Simulation summary

At the r2SCAN+rVV10 level, SbS24I3 [R3m] shows a mean atomic volume of 27.5 Å3/atom. Experimentally, it has a volume of 28.12 Å³/atom (diffraction). At the DFT-r2SCAN level, V2RhPd2Pt [Pmc21] shows a mean atomic volume of 14.3 Å3/atom. At the DFT-HSE06 level, LuNiC2 [P4/nmm] shows a mean atomic volume of 10.9 Å3/atom. According to SevenNet-l3i5 (machine-learned potential), FePt3Ni2 [P1] (Cm order) has a mean atomic volume of 13.7 Å3/atom. At the DFT-r2SCAN level, CuPtAsS2 [Cmc21] shows a mean atomic volume of 17.5 Å3/atom. In experiments on it, the volume is 17.45 Å³/atom (diffraction). According to DFT-r2SCAN, HfTi3Se [Pnma] has a mean atomic volume of 17.6 Å3/atom. According to r2SCAN+U+rVV10, CuPdO2 [Pmna] has a mean atomic volume of 11.5 Å3/atom. At the r2SCAN+U level, CuTa2O6 [Imm2] shows a mean atomic volume of 12.1 Å3/atom.